First-principles data

| Crystal | Symmetry | Case | Method | Remark | Result | measured |
|---|---|---|---|---|---|---|
| orthorhombic BeGeAsP | I212121 | - | r2SCAN | - | zz component of the P electric-field-gradient tensor in its principal axis system -8.66 ×10²¹ V/m²; quadrupole asymmetry parameter for phosphorus 0.68 | - |
| trigonal Cu3ScP2 | P-3m1 | - | PBEsol | - | elastic modulus C33 159.6 GPa; elastic modulus C44 40.20 GPa; Hill-averaged Poisson ratio 0.384; longitudinal wave velocity of the polycrystalline aggregate 5.410 km s⁻¹; polycrystalline transverse sound velocity 2.347 km s⁻¹; Debye temperature from elastic wave velocities 331.7 K | - |
| Li2PtGa | F-43m | - | r2SCAN | - | V/N 13.6 Å^3/atom | volume 13.97 Å³/atom (diffraction) |
| orthorhombic MgLiPO4 | Pnma | - | r2SCAN0 | of the electrons alone, at long wavelengths | refractive index 1.58; refractive index anisotropy (Δn) 0.0168 | - |
| monoclinic SbS2 | C2/m | (001) in-plane biaxial strain of +1% | r2SCAN+D3(BJ) | - | first-shell S bond distance (max.) 2.732 angstrom; out-of-plane strain normal to (001) -0.473 % | - |
| rhombohedral Zn3HgS4 | R3m | - | HSE06 | - | theoretical direct band gap 1.882 eV | - |
| orthorhombic MoLiPO | Pmma | (100) in-plane biaxial strain of +2.4% | PBEsol+DMFT | - | maximum long-time d-shell magnetic moment in the paramagnetic phase 0.713 Bohr magnetons; largest instantaneous d-shell magnetic moment 1.866 Bohr magnetons; quasiparticle mass enhancement 1.684 | - |
| rhombohedral Sn2CoAg5 | R3m | - | PBEsol | - | E_f 0.09 eV per atom | - |